Computed values

crystal & space group & system & measured & functional & remark & result \\
\hline
ZrSi2(010) (Cmcm)/AlGaN2(100) (Pmc21) [wurtzite (11-20)] & - & - & - & r2SCAN+rVV10 & - & d_min (film–substrate) 2.16 Å; interfacial dipole -0.57 eV \\
monoclinic K2U2HfTe6 & C2/m & - & - & r2SCAN+rVV10 & - & average volume per atom 37.2 Å³/atom \\
monoclinic La3CuO6 & P2/m & - & - & r2SCAN shifted to the HSE06 gap & - & calculated optical absorption onset relative to Eg 0.30 eV; direct absorption onset at α = 10 μm⁻¹ 3.10 eV; α at 589 nm (direct transitions only) 0.00 per μm; maximum theoretical PV efficiency for a 0.5-micrometer-thick absorber (direct absorption only) 8.6 % \\
orthorhombic FrAgThS3 & Cmcm & - & - & r2SCAN+rVV10 & - & DOS-weighted average of E − E_VBM over occupied S 3p states -1.83 eV \\
La4GeS3 & I4/mmm & - & - & r2SCAN+rVV10 & - & La 5d contribution to N(EF) in states per eV per La atom 0.50; La 4f contribution to N(EF) in states per eV per La atom 0.11; Ge 4s contribution to N(EF) in states per eV per Ge atom 0.004; Ge 4p contribution to N(EF) in states per eV per Ge atom 0.24; S 3p contribution to N(EF) in states per eV per S atom 0.044 \\
triclinic C24H10Br2F8N4 & P-1 & - & - & r2SCAN+rVV10 & - & average Bader volume of C 9.4 Å3; average Bader volume of H 6.3 Å3; average Bader volume of N 14.5 Å3; average Bader volume of Br 32.5 Å3; average Bader volume of F 14.5 Å3 \\
rhombohedral Ga4PBi2Sb & R3m & - & - & r2SCAN+SOC & - & N(E) within ~0.2 eV of EF 0.057 states/eV per atom \\
tetragonal Cs3Ca2At2Br5 & I4/mmm & - & - & r2SCAN+rVV10 & - & effective mass of conduction electrons within the a–b plane 0.32 m_e; c-axis electron effective mass 0.35 m_e \\
half-Heusler TmNiSb & - & - & - & r2SCAN meta-GGA & - & ε(0) 19.5 \\
monoclinic Au2InSn & Pm & - & - & r2SCAN meta-GGA & - & resistivity–mean free path product along the worst axis 12.6 ×10⁻¹⁶ Ω m² \\
trigonal Ba2La2MgTi3O12 & P-3 & - & - & r2SCAN + spin-orbit coupling & - & valence-band spin-splitting energy 0.00 meV; valence-band spin-splitting strength αv 0.00 eV Å; SOC-induced conduction-band spin splitting 0.00 meV; conduction band spin splitting parameter αc 0.00 eV Å \\
tetragonal Sr2Cr3As2O2 & I-4m2 & under 12 GPa pressure & - & MACE-MPA-0 (machine-learned potential) & - & frequency of the lowest Γ-point optical mode (negative values denote imaginary frequencies) -63.84 1/cm \\
orthorhombic Na2PbI4 & Cmmm & Li atom occupying a Pb lattice site, at the defect's most favorable μ limit & - & r2SCAN+rVV10 with HSE06 band edges & further charges may be stable & energy of formation for net charge 0 with the electron chemical potential at the VBM 1.58 eV; energy of formation for net charge -1 with the electron chemical potential at the VBM 2.28 eV \\
GeSiC2 & P-4m2 & start: r²SCAN & - & GW (G₀W₀@r2SCAN) & - & calculated Eg 2.55 eV \\
tetragonal Fe3Ni2 & P4/mmm & - & - & r2SCAN meta-GGA & - & average volume per atom 11.3 Å³/atom \\
TiReSi & P-62m & - & - & r2SCAN meta-GGA & - & imaginary part of the interband dielectric function at 0.5 eV 27; imaginary part of the interband dielectric function at 0.75 eV 11; imaginary part of the interband dielectric function at 1 eV 14; imaginary part of the interband dielectric function at 1.25 eV 18; imaginary part of the interband dielectric function at 1.5 eV 19; imaginary part of the interband dielectric function at 2 eV 35 \\
rhombohedral Ba6RhPt & R-3 & - & - & r2SCAN meta-GGA & - & ratio of bulk modulus to shear modulus 1.62; longitudinal sound velocity vL 2.30 km s⁻¹; transverse speed of sound 1.34 km s⁻¹; mean acoustic wave velocity 1.49 km s⁻¹; TD 122 K; κph,min 0.21 W/(m·K) \\
MnGa2Se4 & I-4 & spins up-up-down-down & MnGa2Se4 (I-4): ordered moment = 4.8 μB (for Mn, neutron powder diffraction at 4.2 and 3 K) & SOGGA & - & largest local magnetic moment (spin contribution) 4.159 μ_B; energy relative to the ferromagnetically initialized state -7.071 meV per Mn atom \\
tetragonal MgNiO2 & I41/amd & at T = 600 K & - & r2SCAN+U & - & lattice thermal conductivity κL of an individual 100 nm crystallite along the a axis 7.8 W/(m·K); b-axis lattice thermal conductivity of a single 100 nm grain 7.8 W/(m·K); κL along c in a single 100 nm grain 7.4 W/(m·K) \\
cubic CdSnBi2 & Fm-3m & - & - & r2SCAN+rVV10 & - & imaginary part of the interband dielectric function at 0.5 eV 41; imaginary part of the interband dielectric function at 0.75 eV 60; imaginary part of the interband dielectric function at 1 eV 61; imaginary part of the interband dielectric function at 1.25 eV 35; imaginary part of the interband dielectric function at 1.5 eV 27; imaginary part of the interband dielectric function at 2 eV 48 \\
hexagonal Sc3RhAl3Sn2 & P-62m & - & - & r2SCAN meta-GGA & - & resistivity–mean free path product along the worst axis 29.3 ×10⁻¹⁶ Ω m² \\
rhombohedral HgIn & R-3m & - & - & r2SCAN+rVV10, from the Fermi surface & - & mean intraband plasma frequency 9.28 eV \\
amorphous Zr86Bi9Ti5 oxide & - & - & - & r2SCAN+rVV10 & a learned potential made the glass; this method failed its lab check; its conductivities tend to be low & Allen–Feldman thermal conductivity κAF at room temperature 0.981 W/(m·K); thermal diffusivity at room temperature 0.395 mm²/s \\
orthorhombic Tm2Ni3In5 & Cmc21 & - & - & r2SCAN meta-GGA & - & average volume per atom 19.3 Å³/atom \\